| Compound | Space group | Method | vt (polycrystal) [km/s] | ΘD (elastic) [K] | experiment |
|---|---|---|---|---|---|
| B3As2N | Cmc21 | PET-OMAD-S (machine-learned potential) | 5.612 | 837.6 | - |
| Al2STe2 | Imm2 | r2SCAN | 2.152 | 229.0 | - |
| InYO3 | R3c | LDA | 3.048 | 431.1 | - |
| Na5KH4F2 | Cm | SevenNet-0 (machine-learned potential) | 2.598 | 351.8 | - |
| Al4BP5 | I-4m2 | r2SCAN | 4.917 | 613.2 | - |
| Ni5Rh2Co4 | P1 | MACE-MPA-0 (machine-learned potential) | 3.356 | 490.6 | - |
| GaAlIn4Sc6 | I4/mmm | PET-MAD-S 1.6 (machine-learned potential) | 2.701 | 322.1 | - |
| Al4PtAg5La2 | Cmmm | PET-OMat-S (machine-learned potential) | 2.147 | 262.6 | - |
| Ni3In | P63/mmc | r2SCAN | 2.579 | 369.4 | Debye temperature 297 K (single crystal, calorimetric, low-temperature specific heat) |
| Pd2AuNi5 | Cmmm | EAM (force field) | 1.990 | 284.6 | - |
| Sn3BiLa2O6Br3 | Cm | MACE-MPA-0 (machine-learned potential) | 2.014 | 243.2 | - |